Computed values

Cd2Pb4O4BrCl3 (P1), under biaxial strain of +1.5% in the (010) plane, other dimensions fixed / r2SCAN+rVV10 / electron effective mass m*: 0.48 m_e
Ru2DySiC (Cmcm) / r²SCAN / modulus of rigidity (G): 84.2 GPa / E: 221 GPa / lateral contraction ratio ν: 0.31 / ρ: 9.03 g/cm3 / bulk modulus of elasticity: 196 GPa / elastic anisotropy (universal index): 0.31
Cr4Ge2CN (P-3m1) / r²SCAN / magnetic polarization J: 0.046 T / spin polarization at the Fermi level: -12 %
AmLaLiSbO6 (P-1) / r²SCAN / avg. Bader charge (Li): 0.91 e / avg. Bader charge (La): 2.17 e / avg. Bader charge (Am): 2.11 e / avg. Bader charge (Sb): 3.00 e / avg. Bader charge (O): -1.37 e
ZrSiO4 (I4_1/amd), Al_Si-N_O pair / HSE06 (remark: the host may rearrange around Al_Si–N_O(+2)) / E_bind for Al_Si⁻¹ + N_O⁺³ ⇌ (Al_Si–N_O)⁺² (isolated defects minus complex): 3.17 eV
tetragonal LuVO4 (100) covered by face-centered cubic Pt (110) / r2SCAN+rVV10 / closest atomic contact across the interface: 2.04 Å / interface dipole potential step ΔV: 0.271 eV
C13H11Cl2CuN3OS (P-1) / r2SCAN+rVV10 / magnetic moment at the Cu site: 0.54 Bohr magnetons / magnetic moment at the S site: 0.06 Bohr magnetons
BeHgSe2 (I-42d), Br_Se / r2SCAN with HSE06 band edges / E(+1/0) - E_VBM: 1.85 eV / E_CBM - E(+1/0): 0.01 eV
ZnIrNi6 (P4/mmm) / r²SCAN / number of electrons in occupied 3d states per Ni atom: 8.8 / centre of gravity of the occupied Ni 3d states with respect to the Fermi energy: -2.22 eV / number of electrons in occupied 5d states per Ir atom: 8.1 / centre of gravity of the occupied Ir 5d states with respect to the Fermi energy: -3.67 eV / number of electrons in occupied 3d states per Zn atom: 10 / centre of gravity of the occupied Zn 3d states with respect to the Fermi energy: -7.43 eV
Zr3TiC2Ge2 (P3m1) / HISS+SOC / density of states within about 0.2 eV of the Fermi energy: 0.274 states/eV per atom
Au4Cu3Mn2 (C2/m) / r²SCAN / electronic density of states N(EF) with SO coupling: 0.29 per eV per atom
Ca2Ni4SnGe3 (P-4m2) / r²SCAN / average Bader volume per Ca atom: 13.2 Å^3 / average Bader volume per Ni atom: 15.8 Å^3 / average Bader volume per Sn atom: 20.9 Å^3 / average Bader volume per Ge atom: 19.6 Å^3
pyrite-type RuTe2, temperature: 300, grain: 50 / Boltzmann equation in r2SCAN / Tr(κL)/3 at 300 K from DFT (r2SCAN) and the Boltzmann transport equation: 17.00 W/m·K / smallest principal value of the lattice thermal conductivity tensor at 300 K from the Boltzmann transport equation with r²SCAN: 17.00 W/m·K / κL anisotropy (max/min) at 300 K from the r²SCAN phonon BTE: 1.00 / average phonon linewidth-to-frequency ratio at 300 K from the Boltzmann transport equation with r2SCAN: 0.21 % / coherence fraction κC/(κP + κC) at 300 K from r2SCAN BTE calculations: 2.01 % / isotropically averaged lattice contribution to the thermal conductivity for a crystallite size of 50 nm at 300 K (DFT, r2SCAN): 7.6 W/m·K
Ba2MgAu3In4 (P-4m2) / r²SCAN / electronic DOS at the Fermi energy: 0.57 per eV per atom
PtIrMg2 (Fm-3m) / r²SCAN / computed energy gap including spin-orbit interaction: 0.00 eV
Ba8In8O19 (Cm), In vacancy, site 2a at 0.75 0 0.33, in the growth that favours it most / r2SCAN with HSE06 band edges (remark: further charges may be stable) / formation energy with the Fermi level at midgap: 4.00 eV
HfSr2O4 (P4_2/ncm) / HSE06 / computed Eg: 5.42 eV
CdCN2 (I-42d), ε_biax = +1.5% in the (100) plane / r²SCAN / volume per atom: 16.6 Å³/atom [experiment: unstrained CdCN2 (R-3m): volume 13.10 Å³/atom (diffraction)]
CdSn0.733Si0.267P2 (I-42d), random alloy / HSE06 / computed Eg: 1.54 eV
Ca2FeO3Br (P4/nmm) / r2SCAN+U+rVV10 / energy above hull (E_hull): 0.0 meV atom⁻¹ / ρ: 4.07 g/cm3
Ga4NiMg (Cmcm) / r²SCAN / electronic DOS at the Fermi energy: 0.30 per eV per atom
Zn0.5Mg0.5S0.4375Se0.5625/ZnSe heterojunction, strained to ZnSe (001) / HSE06 + SOC / CBO (second layer − the first layer): -0.217 eV / VBO (first layer − the second layer): -0.642 eV / computed band gap of the first layer: 3.18 eV / computed band gap of the second layer: 2.32 eV
LiRhTiO4 (Imma) / r²SCAN / energy above hull (E_hull): 0.0 meV atom⁻¹ / cohesive energy per atom: 5.56 eV atom⁻¹ / ρ: 4.98 g/cm3 [experiment: LiRhTiO4 (spinel, Fd-3m): density 4.94 g/cm³ (X-ray)]
HgCN2 (P2_1/c) / r2SCAN+rVV10 (remark: without LO-TO splitting) / highest phonon wavenumber at q = 0 (without LO–TO splitting): 2101 cm-1
NbTaLaGe2 (I-4m2) / r²SCAN / imaginary dielectric function ε2 (interband only) at 3 eV: 17 / imaginary dielectric function ε2 (interband only) at 5 eV: 9.0
CrMnK3O8 (R3m) / r²SCAN / unsigned quadrupole coupling constant (QCC) of Cr: 3.41 MHz / highest zero-field quadrupole resonance frequency of the Cr nuclei: 1.70 MHz
β-BiF3 (100) covered by cubic CoSi (100), coincidence cell 2 / r2SCAN+rVV10 (remark: this method failed a lab check: work of separation) / work of separation (WoS): 0.798 J/m²
VGaMg2N4 (Pmn2_1) / r²SCAN / stiffness coefficient c44: 78.3 GPa / stiffness coefficient c55: 74.0 GPa / stiffness coefficient c66: 52.4 GPa
Pd13La3B2 (P6/mmm) / r²SCAN / volume-normalised absorption cross-section of a small spherical particle in water over 400–700 nm: 16 μm²/μm³ / volume-normalised absorption cross-section of a small spherical particle in water over 700–1350 nm: 5.0 μm²/μm³
In0.125Al0.25Ga0.625Sb/GaSb heterojunction, strained to InAs (001) / HSE06 + SOC / CBO (second layer − the first layer): -0.173 eV / VBO (first layer − the second layer): -0.056 eV / computed band gap of the first layer: 0.838 eV / computed band gap of the second layer: 0.610 eV
AlTi3 (P6_3/mmc) / r²SCAN / transport spin polarisation Pt (negative for minority spin): 0.00 % / minimum directional plasma frequency: 1.64 eV / maximum plasma frequency over all directions: 3.15 eV / resistivity–MFP product: 26.3 10⁻¹⁶ Ω m² / resistivity–mean free path product along the most favorable axis: 14.2 10⁻¹⁶ Ω m² / ρ × λ (worst-case axis): 45.9 10⁻¹⁶ Ω m²
Sr4TiSnO8 (C2/m) / MACE-MPA-0 (machine-learned potential) / isotropic shear modulus μ (Hill approximation): 60.13 GPa / Hill Young's modulus EH: 153.8 GPa / largest normal-mode wavenumber at the simulation cell's Brillouin-zone center: 749.5 cm-1 / Poisson's ratio (Voigt–Reuss–Hill average): 0.279 / polycrystalline longitudinal sound velocity: 6.124 km s⁻¹ / shear sound speed (polycrystalline): 3.389 km s⁻¹